DFT results

Compound	Space group	System	Theory	Remark	Volume [Å³ per atom]	experiment
Ba$_{6}$NiRh	R$\bar{3}$	-	r²SCAN	-	47.5	-
CaAgBi	P6$_{3}$/mmc	-	AM05	-	26.4	-
calcite-type FeBO3	R-3c	-	SevenNet-0 (machine-learned potential)	-	9.3	volume 8.95 Å³/atom (diffraction)
L12 ZrPt3	Pm-3m	-	r2SCAN+rVV10	-	16.1	volume 15.88 Å³/atom (diffraction)
Pb2FeAsO6	Fm-3m	-	PET-OMat-S (machine-learned potential)	not the ground state	12.1	-
KCuTiTeSe$_{2}$	Cmcm	-	r2SCAN+rVV10	-	24.6	-
K$_{2}$GeSi$_{6}$O$_{15}$	Cc	-	r²SCAN	-	13.3	volume 13.29 Å³/atom (diffraction)
HfGe	P6$_{3}$/mmc	initially wurtzite	AM05	-	23.9	-
Sc$_{2}$MgN	P6$_{3}$/mmc	-	r²SCAN	-	17.8	-
AlGaS2Te	Pmm2	2 + 2 superlattice	r²SCAN	-	25.8	-
double perovskite Ca$_{2}$AlNbO$_{6}$	-	-	revPBE	-	11.6	-
TiB	Pnma	uniaxial strain ∥ [100]: +3%	SevenNet-l3i5 (machine-learned potential)	-	10.8	unstrained TiB (Pnma): volume 10.67 Å³/atom (diffraction)
Ge6SnSi3C6	Pm	+1% biaxial strain in the (001) plane	HSE	-	14.2	-
hexagonal CdS	-	-	r2SCAN0	-	25.1	volume 25.12 Å³/atom (diffraction)
O1-NiO$_{2}$	-	uniaxial strain ∥ [0001]: -1.5%	optB86b-vdW	doubtful: it relaxed to a cell whose proportions differ from the given one's by over 8%	9.7	-
Ga4AlP4As	Imm2	-0.8% biaxial strain in the (010) plane	GGA-PBEsol	-	20.4	-
Mg$_{2}$SnTe$_{4}$	I$\bar{4}$	-	r2SCAN+rVV10	-	34.6	-
Sn2Ge5Si	Pmm2	-	PET-OMat-S (machine-learned potential)	-	26.4	-
θ-Ni2Si	P63/mmc	-	r²SCAN	-	10.7	volume 10.22 Å³/atom (diffraction)
AlB2-type TiB$_{2}$	P6/mmm	-	HSE	-	8.4	volume 8.59 Å³/atom (diffraction)
BaPdSnGe2	I4mm	-	r²SCAN	-	23.7	-
AgCu$_{2}$PO$_{4}$	P1	-	r2SCAN+rVV10	-	11.6	-
KLiMgSe2	I-4m2	-	r²SCAN	-	25.0	-
BaSr$_{3}$Sb$_{2}$O	I4mm	-	DFT-LDA	-	29.8	-